Computed values

r²SCAN+U+rVV10 predicts that linarite (PbCu(SO4)(OH)2) has a magnetic moment of 0.1 μB per atom.
HISS predicts that rhombohedral Nb6Fe7 (R-3m, no. 166) (external pressure of 4 GPa) has a magnetic moment of 1.2 μB per atom.
HSE06+D3 gives orthorhombic (SOF3)(PF6) (Pnma, no. 62) a magnetic moment of 0.0 μB per atom.
DFT (r2SCAN) predicts that TiSn3Ge4O16 (P2) has a magnetic moment of 0.0 μB per atom.
LDA+SOC predicts that VPdSi (P63/mmc) has a magnetic moment of 0.0 μB per atom.
DFT (r2SCAN) predicts that cubic Mo2Mn21C6 (Fm-3m, no. 225) has a magnetic moment of 0.5 μB per atom.
DFT (r2SCAN) gives monoclinic cesium bismuth molybdate (P2/c, no. 13) a magnetic moment of 0.0 μB per atom.
Experimentally, Fe2AlB2 (Cmmm) has a net moment of 0.48 μB/atom (at 2 K, by magnetometry, on a single crystal). DFT-PBEsol gives Fe2AlB2 MAB phase a magnetic moment of 0.5 μB per atom.